First-principles data

cubic tantalum metal (space group Im$\bar{3}$m) was studied in r2SCAN, where its average DOS within approximately ±0.4 eV of the Fermi level equals 1.234 states/eV per atom, its orientationally averaged unscreened plasma frequency equals 8.859 eV and its product of resistivity and electron mean free path, averaged over directions equals 4.329 10⁻¹⁶ Ω m². When it is measured, the plasma energy is 6.2 eV.
orthorhombic Li$_{2}$CoF$_{4}$ (space group Cmmm) was studied in r²SCAN+U (remark: the magnetic order is undecided), where its net magnetization equals 0.4 μB per atom.
Within PBE, the (010) surface of PbHfS3 (space group Pnma) (7.6 Å film) is found to have a surface electron affinity χ of 4.3 eV.
Within PBE, monoclinic AuCuPd (space group P2/c) (superlattice period 2 + 2) (remark: doubtful: it includes the strain energy of another functional's geometry) is found to have a heat of formation of 0.0 eV/atom.
orthorhombic La$_{2}$AuNBr$_{2}$ (space group Ibam) was studied in r2SCAN, where its density equals 6.61 g cm⁻³ and its cohesive energy (E$_{coh}$) equals 4.90 eV/atom.
Within PBEsol, a neutral V$_\text{Se}$ center in cubic Cd$_{4}$Se$_{3}$S (space group Pm$\bar{3}$m) (32 atoms/cell) (remark: doubtful: the average over energy may be far from the value at the Fermi level itself, and can even change the other way) is found to have an average DOS within approximately ±0.4 eV of the Fermi level of 0.117 states/eV per atom.
rhombohedral BTO (-1.5% strain applied along the [0001] axis) was studied in rigid-ion Morse (force field) (remark: doubtful), where its average volume per atom equals 13 Å³/atom. In experiments on unstrained BaTiO3 (R3m), the volume is 12.83 Å³/atom (diffraction).
Within PBE, α-thallium metal (pressure: 0.5 GPa) is found to have an average DOS within approximately ±0.2 eV of the Fermi level of 0.437 states/eV per atom and an average electron speed at the Fermi level of 10.84 10⁵ m/s.
Within a test of r²SCAN+U's magnetic order (no splitting calculated), trigonal Ba$_{3}$FeTa$_{2}$O$_{9}$ (space group P$\bar{3}$m1) is found to have an average altermagnetic spin splitting (HSE06) of 0.000 eV.
Within PET-OMAD, quasi-harmonic to first order (on a structure that the potential relaxed and DFT didn't), tetragonal Ca$_{2}$Pt$_{2}$In (space group P4/mbm) is found to have an orientationally averaged coefficient of linear thermal expansion α at 300 K from a machine-learned interatomic potential of 13.6 10⁻⁶/K, a linear thermal expansion coefficient along the a axis at 300 K from a machine-learning potential of 6.8 10⁻⁶/K, a MLIP-predicted axial thermal expansion coefficient α$_{b}$ at 300 K of 6.8 10⁻⁶/K and a coefficient of linear thermal expansion parallel to c at 300 K (machine learning force field) of 27.0 10⁻⁶/K.
Within r²SCAN+rVV10, Mn2TlAsTe (space group Cmcm) is found to have a maximum local magnetic moment of 3.98 μ_B, a saturation magnetization of 0.00 T and a min(E$_{non}$-FM) − E$_{FM}$ of -408 meV per magnetic atom.
Within r2SCAN, trigonal Fe$_{2}$Os (space group P$\bar{3}$m1) is found to have a density of 13.21 g cm⁻³, an energy relative to competing phases of 86 meV/atom, a cohesive energy (E$_{coh}$) of 5.73 eV/atom and a density of states at the Fermi level of 0.52 per eV per atom.
monoclinic AlTh$_{2}$TaO$_{8}$ (space group P2) was studied in an independent-particle absorption spectrum (r²SCAN, shifted to HSE06's gap), where its absorption coefficient at 589 nm equals 0.00 per μm, its double refraction for 589 nm light equals 0.055 and its computed optical absorption edge minus bandgap equals 0.09 eV.
rhombohedral Rb$_{2}$Zr(BO$_{3}$)$_{2}$ (space group R$\bar{3}$m) was studied in r2SCAN, where its heat of formation equals -2.8 eV/atom.
cubic SrF2 (space group Fm-3m) (-2.4% biaxial strain in the (001) plane) was studied in PBE+D3(BJ), where its strain energy E$_{s}$ equals 8.001 meV/atom and its mean in-plane normal stress in the tension-positive convention equals -3.310 GPa.
Within PBE force theorem, monoclinic La$_{2}$Mn$_{2}$Si$_{2}$C (space group C2/m) (transition: Néel) is found to have a Curie–Weiss temperature from the magnetic force theorem of -479 K, a force-theorem magnon bandwidth of 123 meV and a force-theorem magnon velocity of 46.2 km s⁻¹.
Within PBE, antifluorite lithium sulphide is found to have an average volume per atom of 16 Å³/atom. Measurements on it find a volume of 15.62 Å³/atom (diffraction).
Within SevenNet-l3i5 (machine-learned potential), elemental silver is found to have an average volume per atom of 18 Å³/atom. As measured, it has a volume of 17.05 Å³/atom (293 K, diffraction).
Within r²SCAN+rVV10, orthorhombic Tl$_{2}$GeCl$_{4}$ (space group Aea2) is found to have an average volume per atom of 29 Å³/atom.
Within PBE, tetragonal TiTaAl$_{2}$ (space group P4/mmm) is found to have a min. optical phonon freq. at Γ (imag. as negative) of 128.3 cm-1.
trigonal YScAlN$_{3}$ (space group P3m1) was studied in SevenNet-l3i5 (machine-learned potential), where its elastic stiffness c44 equals 102.1 GPa, its ν$_{H}$ equals 0.281, its polycrystalline P-wave velocity equals 7.907 km s⁻¹, its transverse acoustic velocity v$_{T}$ in polycrystalline form equals 4.365 km s⁻¹ and its Debye temperature Θ$_{D}$ from the average sound velocity equals 640.3 K.
Within PBEsol, quasi-harmonic to first order, YRh2Ge2 (space group I4/mmm) is found to have an average linear thermal expansion coefficient at 300 K (PBEsol) of 9.5 10⁻⁶/K, an average α$_{L}$ (PBEsol, 300–1000 K) of 10.1 10⁻⁶/K and a thermodynamic Gruneisen parameter γ$_{th}$ from PBEsol at T = 300 K of 1.82.
Within strained cells' levels (r²SCAN, without spin-orbit coupling), tetragonal InAlI$_{4}$ (space group I4$_{1}$/a) (temperature: 300, bands: hse06, carriers: holes, doping: 19) is found to have a hole deformation potential of 3.2 eV.
trigonal CeZrRe$_{4}$(0001) (space group P$\bar{3}$m1) (another termination) was studied in PBE, where its specific surface energy equals 2.0 J/m2.
Within r2SCAN, NaAlSi3O8 (space group P-1) is found to have a density of 2.63 g cm⁻³, an energy relative to competing phases of -4 meV/atom and a cohesive energy (E$_{coh}$) of 6.20 eV/atom. In the lab, it shows a density of 2.62 g/cm³ (albite, 298 K).
rhombohedral Fe$_{6}$ZnInN$_{2}$ (space group R$\bar{3}$m) was studied in r2SCAN, where its maximum local magnetic moment equals 2.38 μ_B, its saturation magnetization equals 0.03 T, its abs((N_↑ − N_↓)/(N_↑ + N_↓)) at E$_{F}$ equals 19 % and its min(E$_{non}$-FM) − E$_{FM}$ equals -5 meV per magnetic atom.
Within DD-RSH-CAM with spin-orbit coupling, monoclinic Zn$_{2}$H$_{3}$(BF$_{4}$) (space group Cm) is found to have a computed DD-RSH-CAM E$_{g}$(min. direct) − E$_{g}$(fundamental) of 0.25 eV.
lithium-doped CuI with a dopant concentration of 10^16 cm⁻³, grown at 350 °C and anion share 0.69 was studied in VASP (PBEsol with hybrid band edges), where its log10 hole carrier concentration (cm-3) equals 19.05, its acceptor ionization energy equals 0.150 eV, its compensating charge density (log10 of the value in cm⁻³) equals 18.18, its log₁₀ of the solubility C$_{sol}$ in cm⁻³ equals 21.44 and its supersaturation expressed as a chemical potential difference equals -0.672 eV.
cubic FeNi$_{6}$Ga (space group Fm$\bar{3}$m) was studied in PBE, where its net magnetization equals 0.7 μB per atom.
Within PBEsol, orthorhombic Ag$_{3}$LiS$_{2}$ (space group Ibam) is found to have a density of 5.281 g cm⁻³, an average nearest-neighbor distance ⟨d$_{NN}$⟩ of 2.352 angstrom, a lattice parameter a of 6.801 angstrom, a b-axis length of 11.80 angstrom, a unit-cell parameter c of 6.184 angstrom and an average distance from the Li site to its 4 nearest neighbors of 2.421 angstrom.
orthorhombic BiAlS$_{3}$ (space group Ama2) was studied in G₀W₀@r²SCAN (with r²SCAN's spin-orbit coupling added), where its computed E$_{g}$^dir (G0W0+SOC) equals 2.76 eV and its computed energy of the minimum direct gap above E$_{g}$ in G₀W₀ with SO coupling equals 0.32 eV.
Hf3GeO8 (space group P-43m) was studied in CHGNet 0.3.0 (machine-learned potential), where its average volume per atom equals 11 Å³/atom.